{"formula": "orthorhombic BeSe3Zn2", "sg": "Imm2", "case": "keeping the BeZn2S3 lattice", "observed": "unstrained BeSe3Zn2 (alloy, F-43m): refractive index = 2.4187 (ellipsometry in the visible)", "xc": "BLYP+U", "lowest Γ-point phonon frequency excluding acoustic modes (imaginary reported as negative) [cm⁻¹]": 63.59, "mean clamped-ion dielectric constant": 6.555, "static refractive index n(0) averaged over directions": 2.560}
{"formula": "chalcopyrite silver indium telluride", "case": "biaxially strained by -0.8% in the (100) plane", "xc": "HSE06", "lowest Γ-point phonon frequency excluding acoustic modes (imaginary reported as negative) [cm⁻¹]": 31.39}
{"formula": "trigonal As4Au2Ba3Zn2", "sg": "P-3m1", "case": "+3% [1-100] uniaxial strain, lateral dimensions fixed", "xc": "BEEF-vdW", "lowest Γ-point phonon frequency excluding acoustic modes (imaginary reported as negative) [cm⁻¹]": 31.68}
{"formula": "LaRhP", "sg": "I41md", "case": "-2.4% uniaxial strain along [110]", "xc": "r²SCAN", "lowest Γ-point phonon frequency excluding acoustic modes (imaginary reported as negative) [cm⁻¹]": 83.91}